rhombohedral Na5AuSb2 (R-3m)
functional: r2SCAN+rVV10, harmonic
ratio of the lowest phonon gap's upper edge to its lower (1 if there is no gap) by r2SCAN: 1.05
zero-point energy by r2SCAN: 21.5 meV per atom
vibrational entropy at 298 K by r2SCAN: 347.2 J/(mol K)
harmonic heat capacity at 298 K by r2SCAN: 193.6 J/(mol K)

tetragonal ordered AlAs0.5P0.5 (P-4m2)
functional: PET-OMAD-S (machine-learned potential)
mean linear thermal expansion coefficient at 300 K: 3.627 10⁻⁶/K
mean Grüneisen parameter at 300 K: 0.498
heat capacity at constant pressure at 300 K: 43.02 J/(mol K)
entropy at 298.15 K: 49.88 J/(mol K)

rhombohedral Li2Ti2CO2 (R-3m)
functional: PBEsol, harmonic
ratio of the lowest phonon gap's upper edge to its lower (1 if there is no gap) by PBEsol: 1.05
zero-point energy by PBEsol: 79.6 meV per atom
vibrational entropy at 298 K by PBEsol: 93.8 J/(mol K)
harmonic heat capacity at 298 K by PBEsol: 122.5 J/(mol K)

orthorhombic SrCaZnN2 (Cmcm)
functional: PET-OMAD-S (machine-learned potential)
mean linear thermal expansion coefficient at 300 K: 14.13 10⁻⁶/K
mean Grüneisen parameter at 300 K: 1.512
heat capacity at constant pressure at 300 K: 109.05 J/(mol K)
entropy at 298.15 K: 134.55 J/(mol K)

rock-salt ScN
functional: GGA-PBEsol
mean linear thermal expansion coefficient at 300 K: 7.636 10⁻⁶/K
mean Grüneisen parameter at 300 K: 1.752
heat capacity at constant pressure at 300 K: 38.16 J/(mol K)
entropy at 298.15 K: 29.90 J/(mol K)
measured: linear thermal expansion coefficient 8.4 10⁻⁶/K (face-centred cubic, 293 to 1343 K), heat capacity 37 J/(mol K), standard entropy 30 J/(mol K)

monoclinic LiCo2AlO4 (Pc)
functional: harmonic phonons (r2SCAN+U, with PBEsol+U's Born charges)
vibrational entropy at 298 K by r2SCAN+U: 136.0 J/(mol K)
lowest phonon among the waves that double the cell (negative if imaginary) by r2SCAN+U: 73 cm⁻¹
ratio of the lowest phonon gap's upper edge to its lower (1 if there is no gap) by r2SCAN+U: 1.18
highest phonon at Γ without the LO shift by r2SCAN+U: 735 cm⁻¹
most imaginary phonon (negative, or 0 if there is none) by r2SCAN+U: 0 cm⁻¹
lowest optical phonon at Γ (negative if imaginary) by r2SCAN+U: 112 cm⁻¹

cubic MgAgSb (F-43m)
functional: PET-OMAD-S (machine-learned potential)
lowest optical phonon at the zone centre (negative if imaginary): 132.2 cm⁻¹
mean linear thermal expansion coefficient at 300 K: 20.02 10⁻⁶/K
mean Grüneisen parameter at 300 K: 2.101
heat capacity at constant pressure at 300 K: 74.85 J/(mol K)
entropy at 298.15 K: 122.73 J/(mol K)
measured: linear thermal expansion coefficient 21 10⁻⁶/K (300 to 693 K, high-temperature powder X-ray diffraction)

HgNiF6 (R-3), temperature: 300
functional: PET-OMat, anharmonic (SCPH), at 300 K (on a structure that the potential relaxed and DFT didn't)
volume at 300 K by SCPH in a learned potential: 13.92 Å³ per atom
vibrational entropy at 300 K by SCPH in a learned potential: 216.8 J/(mol K)

cubic GdIrH6 (F-43m), element: H
functional: a learned potential, harmonic, on a structure that the potential relaxed and DFT didn't
ratio of the lowest phonon gap's upper edge to its lower (1 if there is no gap) by a learned potential: 2.19
zero-point energy by a learned potential: 171.3 meV per atom
vibrational entropy at 298 K by a learned potential: 102.4 J/(mol K)
mean frequency of H's vibrations by a learned potential: 1187 cm⁻¹
root-mean-square displacement of H along one axis at 298 K by a learned potential: 0.167 Å

NiAs-type TiAs
functional: GGA-PBEsol
entropy at 298.15 K: 57.90 J/(mol K)

hexagonal close-packed Os
functional: GGA-PBEsol
lowest optical phonon at the zone centre (negative if imaginary): 167.6 cm⁻¹
mean linear thermal expansion coefficient at 300 K: 4.717 10⁻⁶/K
thermal expansion coefficient across the c axis at 300 K: 4.233 10⁻⁶/K
thermal expansion coefficient along the c axis at 300 K: 5.683 10⁻⁶/K
mean Grüneisen parameter at 300 K: 2.190
heat capacity at constant pressure at 300 K: 24.23 J/(mol K)
measured: linear thermal expansion coefficient 4.68 10⁻⁶/K (hcp, 293 K), linear thermal expansion coefficient 4.9 10⁻⁶/K (hcp, in the basal plane), linear thermal expansion coefficient 5.6 10⁻⁶/K (hcp, along c, 298 K), Grüneisen parameter 2 (close-packed), heat capacity 24.7 J/(mol K) (300 K)

tetragonal NaLiAl2Se4 (I-4)
functional: a learned potential, harmonic, at constant volume, on a structure that the potential relaxed and DFT didn't
harmonic heat capacity at 298 K by a learned potential: 180.0 J/(mol K)